Simulation summary

formula & space group & system & method & remark & result & experimental value \\
\hline
AgNiO$_8$S$_2$ & No. 2 & - & r2SCAN+U & - & compression modulus 30 GPa & - \\
Ba$_2$Ge & No. 62 & - & G₀W₀@HSE06 with spin-orbit coupling & - & E$_{inv}$ (G0W0, negative for inverted bands) 0.47 eV; energy margin of the topological classification (G0W0) 0.47 eV & - \\
InN$_3$O$_9$ & No. 9 & O vacancy, 4a position with (x, y, z) = (0.52, 0.47, 0.71) & r2SCAN with HSE06 band edges & further charges may be stable & ε(0/+) − E$_v$ 1.01 eV; E$_c$ − ε(0/+) 4.29 eV & - \\
C$_6$CoN$_6$Rb$_3$ & No. 14 & mobile electrons & r2SCAN with spin–orbit coupling & The electrons are so heavy that they may hop rather than move in bands, which the calculation assumes & (PF/τ)_max (300 K) 1.6 ×10¹⁰ W/(m K² s); (PF/τ)_max (600 K) 1.1 ×10¹⁰ W/(m K² s); (PF/τ)_max (900 K) 0.80 ×10¹⁰ W/(m K² s) & - \\
Cd$_4$I$_3$P$_2$ & No. 61 & - & vdW-DF2 & - & formation enthalpy -0.4 eV per atom & - \\
ordered Cs$_{1.5}$Na$_{0.5}$HgH$_4$ & No. 164 & - & r²SCAN & - & energy above the ground-state hull 29 meV atom⁻¹; atomisation energy per atom 1.80 eV per atom; mass density 4.65 g cm⁻³; formation energy per atom including spin-orbit coupling -0.194 eV per atom & - \\
LaNiGe3 & I4mm & - & r²SCAN & - & interband ε$_2$ at 0.5 eV 44; interband ε$_2$ at 0.75 eV 31; interband ε$_2$ at 1 eV 36; interband ε$_2$ at 1.25 eV 31; interband ε$_2$ at 1.5 eV 37; interband ε$_2$ at 2 eV 26 & - \\
NbNi4B2 & Cmmm & - & r²SCAN & - & interband ε$_2$ at 3 eV 14; interband ε$_2$ at 5 eV 7.4 & - \\
Au$_2$Pd$_4$Y & No. 139 & - & r²SCAN & - & density of states at the Fermi level with spin-orbit coupling 0.35 per eV per atom & - \\
Al$_5$GaN$_5$P & No. 156 & - & MACE-MPA-0 (machine-learned potential) & - & softest optical mode frequency at q = 0 (negative if unstable) 73.21 cm⁻¹ & - \\
CaSe$_3$Y$_2$ & No. 71 & - & r²SCAN & - & Ca-site V$_{zz}$ -0.42 ×10²¹ V/m²; Ca-site field-gradient asymmetry parameter 0.01; Ca quadrupolar coupling constant C$_Q$ (absolute value) 0.410 MHz; highest Ca NQR frequency 0.088 MHz; Y-site V$_{zz}$ 0.63 ×10²¹ V/m²; Y-site field-gradient asymmetry parameter 0.51 & - \\
K6TlBr8 & P-31m & - & HSE06 & - & theoretical minimum direct energy gap 0.81 eV; theoretical band gap including spin-orbit coupling 0.79 eV & - \\
Al$_{10}$Pd$_2$Sr & No. 63 & - & r²SCAN & - & spectral extent of optical hyperbolicity 0.00 eV; mean imaginary part of the interband dielectric function from 800 to 2500 nm 69 & - \\
N$_4$Na$_2$O$_{12}$Pd & No. 14 & - & r²SCAN & - & n(Pd 4d) per atom summed over filled states 8.6; occupied Pd 4d band center relative to the valence band maximum -1.65 eV; n(N 2p) per atom summed over filled states 1.8; occupied N 2p band center relative to the valence band maximum -8.81 eV; n(O 2p) per atom summed over filled states 4.5; occupied O 2p band center relative to the valence band maximum -4.33 eV & - \\
rock-salt CaTe & Fm-3m & - & r²SCAN & - & volume 33 Å^3/atom & volume 31.93 Å³/atom (diffraction) \\
HfGa$_2$ on top of GaAs(001) & - & - & r2SCAN with HSE06 band edges & this method failed its lab check & electron Schottky barrier 0.47 eV; hole Schottky barrier 0.75 eV & - \\